La4Ni2InGe4 [C2/m] by DFT (r2SCAN) -> electric field gradient V_zz at Ni -1.70 ×10²¹ V/m², nickel electric field gradient (EFG) asymmetry parameter 0.47, Ni quadrupolar coupling magnitude 6.65 MHz, highest-frequency Ni NQR line 3.45 MHz, electric field gradient V_zz at In -11.1 ×10²¹ V/m², indium electric field gradient (EFG) asymmetry parameter 0.55
F6Rb3Ru [P-1, no. 2] by DFT (r2SCAN) -> E_form -2.60 eV per atom
Li4MgNi3O8 [P2/c, no. 13] by hybrid DFT (HSE06) -> max abs(m) in Ni atomic spheres 0.89 μB, max abs(m) in O atomic spheres 0.17 μB
mcbirneyite (copper(II) orthovanadate) by DFT (r2SCAN) -> average volume per atom 11.9 Å³/atom [experiment: volume 11.98 Å³/atom (diffraction)]
Rb2KDyF6 [P21/c] by r2SCAN shifted to the HSE06 gap -> zero-frequency electronic refractive index 1.42, high-frequency dielectric constant 2.01, refractive index at a wavelength of 589 nm 1.42, Δn(λ → ∞) 0.002, 589 nm birefringence 0.002, Abbe no. 98
Al2CaTe4 [P4/nbm, no. 125], antisite Al on the Ca sublattice by r2SCAN+rVV10 with HSE06 band edges -> full width at half maximum of the emission band at room temperature for hole capture at charge -1 0.36 eV
Cr3Ta2 [I4/mmm, no. 139] by SevenNet-0 (machine-learned potential) -> wavenumber of the lowest-lying optical phonon at the Brillouin zone centre (negative if imaginary) 56.49 cm^-1
CdPb3S3Se [Pmmm, no. 47] by hybrid DFT (HSE06) -> wavenumber of the lowest-lying optical phonon at the Brillouin zone centre (negative if imaginary) -45.58 cm^-1
Cu2PtO5 [C2/c], (100) surface, ending in O over Cu by DFT (r2SCAN) -> work function φ 6.41 eV
FeTi2 (110) [I4/mmm, no. 139], 10.4 Å slab by rMS-RPBEl (remark: doubtful: it includes the strain energy of another functional's geometry) -> surface formation energy 2.10 J m⁻²
amorphous Zr53Sr47 oxynitride with 17% N by DFT (r2SCAN) (remark: a learned potential made the glass) -> static dielectric constant ε_0 16.800
P63/mmc Ti2AlN (0001) on top of F-43m GaP (111)B by r2SCAN+rVV10 -> shortest interfacial contact distance 2.39 Å, interface dipole -0.574 eV